First-principles data

Calculations on Sr₂Sn(OH)₈ (#14) with r2SCAN yield a position of the strongest infrared absorption band of 3027 cm^-1, an IIR of the strongest band of 2351 km/mol, a total IR intensity of 12492 km/mol and a largest ωLO among the polar modes of 3768 cm^-1. With r²SCAN + spin-orbit coupling, we obtain for Pd₂OF₂ (#141) (remark: The undoped crystal's own electrons and holes change the coefficient by 10 μV/K or more up to 10¹⁹ per cm³ at 900 K, and the second set's often at heavier doping and lower temperature too. Those values, of which some even have their sign reversed, hang on the gap, and on giving electrons and holes the same relaxation time. r2SCAN usually makes a gap too narrow. HSE06 gives these bands a gap of 2.87 eV; The holes are so heavy that they may hop rather than move in bands, which the calculation assumes) an intrinsic Seebeck coefficient at 600 K with DOS scattering of -982 uV/K and an intrinsic Seebeck coefficient at 900 K with DOS scattering of -693 uV/K. With r2SCAN, we obtain for olivine-type NaGdGeO₄ a second-order elastic constant C11 of 152 GPa, a second-order elastic constant C12 of 64.1 GPa, a second-order elastic constant C13 of 64.8 GPa, a second-order elastic constant C22 of 147 GPa, a second-order elastic constant C23 of 58.5 GPa and a second-order elastic constant C33 of 150 GPa. With r²SCAN+U, we obtain for Mg₆CoMnO₈ (#123) a second-order elastic constant C11 of 294 GPa, a second-order elastic constant C12 of 107 GPa, a second-order elastic constant C13 of 105 GPa, a second-order elastic constant C33 of 296 GPa, a second-order elastic constant C44 of 132 GPa and a second-order elastic constant C66 of 131 GPa. With r2SCAN, we obtain for MgPt₃O₆ (#65) a lattice constant a of 7.094 Å, a cell length b of 9.910 Å and a c of 3.187 Å. Calculations on Mn₃TiSb₂(PO₄)₆ (#1) with r²SCAN+U yield a valence-band effective DOS at 300 K of 2.5e+20 cm^-3, a ΔE to next VB (same spin) of 0.48 eV and an absolute VBM↑–VBM↓ separation of 0.05 eV. Calculations on Mg₃Pt₄Sn (#139) with r2SCAN yield a volume of 16.1 A^3/atom. Calculations on Li₂NpPuBr₈ (#2) with r²SCAN+rVV10 yield a net magnetization of 0.75 μB/atom. Calculations on CaY₂Ni₄Ga₂ (#12) with r2SCAN yield a Vzz(Ca) of -3.36 ×10²¹ V/m², a η of the EFG at Ca of 0.09, a magnitude of the Ca quadrupole coupling constant of 3.32 MHz, a Ca NQR frequency ν_NQR (highest line) of 0.710 MHz, a Vzz(Y) of -6.16 ×10²¹ V/m² and a η of the EFG at Y of 0.91. Calculations on In vacancy in amorphous In2O3 (mean over sites) with HSE06 (remark: this method missed its lab check; a learned potential made the glass; only 1 of 6 sites gave a value) yield a vertical level position in the gap measured from EV, charge change -2 to -1 of 0.43 eV and a vertical charge transition level below the CBM, charge -2 to -1 of 1.77 eV. With r²SCAN with HSE06 band edges, we obtain for a vacant calcium site (Va_Ca) in Ca₃Ge₄ (#176) (site 2a at 0 0 0.25, in the growth that favours it most) a defect formation energy with EF halfway between the VBM and CBM of 1.58 eV. Calculations on monoclinic silicon monoarsenide (at 3 GPa) with rVV10 yield a frequency of the lowest Γ-point optical mode (negative values denote imaginary frequencies) of 67.28 cm^-1. In experiments on unstrained BeSiN2 (Pna21), the volume is 8.36 Å³/atom (diffraction). Calculations on orthorhombic BeSiN2 (Pna21) (-1.5% biaxial strain in the (001) plane) with PET-OMAD-S (machine-learned potential) yield a volume of 8.1 A^3/atom. With HSE06, we obtain for a zirconium-for-yttrium substitution (Zr_Y) in YIn₃S₆ (#11) (remark: further charges may be stable) a (+/0) defect level above the top of the valence band of 1.98 eV and a (+/0) defect level below the bottom of the conduction band of 0.00 eV. Calculations on WH (tungsten monohydride) (#194) (-1.5% biaxial strain in the (0001) plane) with r2SCAN yield a volume of 8.6 A^3/atom. Calculations on VSe₄Br (#15) with r²SCAN+rVV10 yield a V 3d orbital occupancy per atom of 3.9, a barycentre of the filled part of the V 3d band referenced to the valence band edge Ev of -2.00 eV, a Se 4p orbital occupancy per atom of 4.1, a barycentre of the filled part of the Se 4p band referenced to the valence band edge Ev of -3.15 eV, a Br 4p orbital occupancy per atom of 5.4 and a barycentre of the filled part of the Br 4p band referenced to the valence band edge Ev of -1.49 eV.